First-principles data

Within DD-RSH-CAM, monoclinic CH5NO2 (space group Pc, monoclinic) (external pressure of 4 GPa) is found to have a computed Eg^dir of 9.251 eV.
Experimentally, Cr3Si (Pm-3n) has a volume of 11.81 Å³/atom (diffraction). cubic Cr3Si (trichromium silicide) (space group Fm-3m, cubic) was studied in optB86b-vdW, where its volume per atom equals 11 Å³ per atom.
orthorhombic AlCaCu4 (space group Cmmm, orthorhombic) was studied in r²SCAN (remark: metallic, and in good metals electrons carry most of the heat), where its Wiedemann–Franz electronic thermal conductivity at 300 K equals 87 W/m-K, its bulk-to-shear modulus ratio equals 2.20, its compressional wave velocity equals 5.20 km s⁻¹, its speed of sound (transverse waves) equals 2.77 km s⁻¹, its average sound velocity equals 3.09 km s⁻¹, its Debye temperature TD equals 370 K and its lower limit of lattice thermal conductivity equals 0.97 W/m-K.
Within SevenNet-0+D3(BJ) (machine-learned potential), orthorhombic Br12Ca2HfTh (space group Pmm2, orthorhombic) is found to have a shear modulus (VRH average) of 10.18 GPa, a polycrystalline Young's modulus (Hill) of 26.72 GPa, a highest Gamma-point phonon wavenumber of the calculated cell of 208.3 cm⁻¹, a ΔH_mix relative to CaThBr6 (Pmma) and CaHfBr6 (Pmma) of 13.53 meV/atom and a ν (Hill average) of 0.312.
Within r2SCAN + spin-orbit coupling, hole-type charge carriers in skutterudite iridium triarsenide (remark: The undoped crystal's own electrons and holes change the coefficient by 10 μV/K or more up to 10¹⁸ per cm³ at 600 K and up to 10¹⁸ at 900 K, and the second set's often at heavier doping and lower temperature too. Those values hang on the gap, and on giving electrons and holes the same relaxation time. r2SCAN usually makes a gap too narrow. HSE06 gives these bands a gap of 0.78 eV) is found to have a thermoelectric power at 300 K and a carrier density of 1e+18 cm⁻³ of 170 μV K⁻¹ and a thermoelectric power at 300 K and a carrier density of 1e+19 cm⁻³ of 59 μV K⁻¹.
PdSi4P4 (space group P1) was studied in r²SCAN, where its L* equals 72, its CIE 1976 a* coordinate equals -2, its b* (CIELAB color) equals -1 and its C* equals 2.
rhombohedral Au3Br4Cs8H (space group R-3m, rhombohedral) was studied in r2SCAN+rVV10, where its energy above hull (E_hull) equals 76 meV/atom, its cohesive energy (E_coh) equals 2.73 eV per atom, its volumetric mass density equals 4.55 g/cm3 and its ΔHf (incl. SOC) equals -1.086 eV per atom.
orthorhombic GaSrZn2 (space group Amm2, orthorhombic) was studied in r²SCAN, where its formation enthalpy equals -0.3 eV per atom.
Within HSE, a neutral vacant iron site (Va_Fe) in quadruple perovskite Cu3Fe4LaO12 (cell size N_atoms = 40) (remark: doubtful) is found to have a net spin magnetization integrated over the cell of 20.35 μ_B and a maximum atom-resolved spin moment of 4.104 μ_B.
RbCeZnSe3 (space group Cmcm) was studied in r2SCAN+rVV10, where its computed bandgap energy equals 0.9 eV.
hexagonal Al3CoGd3Ge2 (space group P-62m, hexagonal) was studied in r²SCAN, where its Gd 5d PDOS per atom integrated over occupied states equals 2.3, its centroid of the occupied Gd 5d PDOS (EF = 0) equals -2.55 eV, its Gd 4f PDOS per atom integrated over occupied states equals 7.0, its centroid of the occupied Gd 4f PDOS (EF = 0) equals -5.15 eV, its Co 3d PDOS per atom integrated over occupied states equals 7.9 and its centroid of the occupied Co 3d PDOS (EF = 0) equals -1.82 eV.
monoclinic TlVO2(SO4)·3H2O (space group P2_1, monoclinic) was studied in r²SCAN, where its energy above hull (E_hull) equals 1 meV/atom, its cohesive energy (E_coh) equals 4.17 eV per atom, its volumetric mass density equals 3.74 g/cm3 and its ΔHf (incl. SOC) equals -1.420 eV per atom.
Within r2SCAN+rVV10, monoclinic Ag2Se4Sn3 (space group C2/m, monoclinic) is found to have an elastic modulus c11 of 67.2 GPa, an elastic modulus c12 of 41.8 GPa, an elastic modulus c13 of 30.5 GPa, an elastic modulus c22 of 80.1 GPa, an elastic modulus c23 of 24.7 GPa and an elastic modulus c33 of 55.1 GPa.
trigonal AgAsBa6 (space group P-31c, trigonal) was studied in r²SCAN, where its computed bandgap energy equals 0.0 eV.
Within r2SCAN+D4, trigonal LiPt4Te4 (space group P-3m1, trigonal) is found to have a shear elastic modulus of 25 GPa and a Young's modulus of 66 GPa.
Within r²SCAN, monoclinic FrO6PuSb (space group C2/m, monoclinic) is found to have a magnetic polarization J of 0.15 T.
orthorhombic Al4SrTe7 (space group Pmn2_1, orthorhombic) was studied in r2SCAN+rVV10, where its elastic modulus c11 equals 36.5 GPa, its elastic modulus c12 equals 12.5 GPa, its elastic modulus c13 equals 5.9 GPa, its elastic modulus c22 equals 44.5 GPa, its elastic modulus c23 equals 2.8 GPa and its elastic modulus c33 equals 39.8 GPa.
tetragonal NbRu2Zn (space group P4/mmm, tetragonal) was studied in r²SCAN, where its computed bandgap energy equals 0.0 eV.
Within HSE06+BSE, monoclinic C2H12Ga2N2 (space group P2_1/c, monoclinic) (external pressure of 1.5 GPa) is found to have an exciton binding energy (lowest direct state) of 1.064 eV, a photon energy of the first optically allowed exciton resonance of 5.048 eV and a refractive index n at 589 nm with electron-hole interaction of 1.885.
Mo2Ir5Pt (space group Amm2) was studied in r²SCAN, where its formation enthalpy equals -0.3 eV per atom.
Within r2SCAN+U, triclinic La5Mg2Mn3O15 (space group P-1, triclinic) is found to have an energy separation to the next valence band of the same spin of 0.43 eV.
Ce2MgCu2 (space group P4/mbm) was studied in r²SCAN, where its Ce 5d projected DOS at the Fermi level (states/eV per Ce atom) equals 1.03, its Ce 4f projected DOS at the Fermi level (states/eV per Ce atom) equals 0.85 and its Cu 3d projected DOS at the Fermi level (states/eV per Cu atom) equals 0.054.
Within r²SCAN, tetragonal CuHfSi (space group I4/mmm, tetragonal) is found to have a ratio of absorption cross-section to particle volume for a small sphere suspended in water at wavelengths of 400 to 700 nm of 13 μm²/μm³ and a ratio of absorption cross-section to particle volume for a small sphere suspended in water at wavelengths of 700 to 1350 nm of 7.0 μm²/μm³.
Within r²SCAN, orthorhombic Cu5Ti3 (space group Fmmm, orthorhombic) is found to have a bare plasma frequency ωpl of 3.44 eV, an RMS Fermi velocity of 2.89 ×10⁵ m/s, a ρλ of 13.7 ×10⁻¹⁶ Ω m², a minimum plasma frequency of 2.81 eV, a maximum plasma frequency of 3.78 eV and a ρλ along the most favorable axis of 12.1 ×10⁻¹⁶ Ω m².